- KCuCl<sub>3</sub> (potassium copper trichloride) in Cmcm: r2SCAN+U average volume per atom 24 A^3/atom; vs observed: KCuCl3 (P21/c): volume 24.06 Å³/atom (diffraction)
- C1 Ge2 Si2 Sn1 in I-4m2: PBEsol average volume per atom 19 A^3/atom
- ordered Sn<sub>0.5</sub>Ge<sub>0.5</sub>Se in Pmc2<sub>1</sub>: vdW-DF-cx average volume per atom 24 A^3/atom
- InAuI2 in C2/m, +0.5% uniaxial strain along [100]: PBEsol average volume per atom 38 A^3/atom
- C<sub>12</sub>H<sub>13</sub>N<sub>3</sub>O in P-1: r2SCAN+rVV10 average volume per atom 9 A^3/atom
- Cu5 Mo1 Ni1 in Cm: PET-OMat-S (machine-learned potential) average volume per atom 12 A^3/atom
- Au1 Fe1 I4 in I-4: AM05 (remark: not the ground state) average volume per atom 36 A^3/atom
- Ag2 Cd1 Hf1 Se2 Te2 in Fmm2: r2SCAN+rVV10 average volume per atom 30 A^3/atom
- ordered Hg<sub>0.75</sub>Mg<sub>0.25</sub>Se<sub>0.5</sub>Te<sub>0.5</sub> in R3m: PBEsol average volume per atom 31 A^3/atom
- Fe1 O7 P2 Sr1 in P2<sub>1</sub>/c: r2SCAN+U average volume per atom 13 A^3/atom
- Tl2Ga2Se3Te in R3m: HSE06+D3(BJ) average volume per atom 28 A^3/atom
- Al1 Bi1 O6 Te1 in P312: r2SCAN+rVV10 average volume per atom 12 A^3/atom
- Ca1 Hf1 Ir2 Zr1 in I-4m2: BEEF-vdW average volume per atom 23 A^3/atom
- CdBe2S3 in I-4m2: PET-OMAD-S (machine-learned potential) average volume per atom 17 A^3/atom
- Sc2 Se5 Sn1 in C2/c: r2SCAN+rVV10 average volume per atom 25 A^3/atom
- Bi1 Cu1 Ir1 O5 in P-1: r2SCAN+U average volume per atom 12 A^3/atom
- Mo2IrRh in P4/mmm: MACE-MPA-0 (machine-learned potential) average volume per atom 15 A^3/atom
- Ca1 La2 Zn6 in P6/mmm: r2SCAN average volume per atom 22 A^3/atom
- johachidolite CaAlB<sub>3</sub>O<sub>7</sub>: r2SCAN average volume per atom 8 A^3/atom; vs observed: volume 8.51 Å³/atom (diffraction)
- Fe3 O12 Ru1 Sr4 in P4/mmm: r2SCAN average volume per atom 12 A^3/atom
- Ag3 Bi1 S4 in I-42m: r2SCAN average volume per atom 25 A^3/atom
- MnSbO4 in Pnc2: r2SCAN+U average volume per atom 11 A^3/atom
- ordered In<sub>0.8</sub>Al<sub>0.2</sub>Sb in Cm: PET-OMat-S (machine-learned potential) average volume per atom 35 A^3/atom
- InGa2TeSe2 in P3m1, +3.6% biaxial strain in the (0001) plane: r2SCAN+D3(BJ) average volume per atom 29 A^3/atom
- Lu1 Pt5 in P6/mmm: PET-OMat-S (machine-learned potential) average volume per atom 18 A^3/atom
- Ca2AuGa3 in Cm: PBEsol average volume per atom 21 A^3/atom
- ScTaN2O in Ima2: PBEsol average volume per atom 11 A^3/atom
- Ca3Cu2O4Cl2 in I4/mmm, +1% biaxial strain in the (100) plane: PBEsol average volume per atom 14 A^3/atom
- Cs4Sn2Cl4IBr3 in Amm2: PBEsol average volume per atom 39 A^3/atom
- KLiZnP2O7 in Pmc21: r2SCAN average volume per atom 13 A^3/atom; vs observed: volume 13.45 Å³/atom (diffraction)
- Al1 Fe2 Pd5 in Pbam: r2SCAN average volume per atom 14 A^3/atom
- LiIn2SbTe2 in I-4m2: PBEsol average volume per atom 33 A^3/atom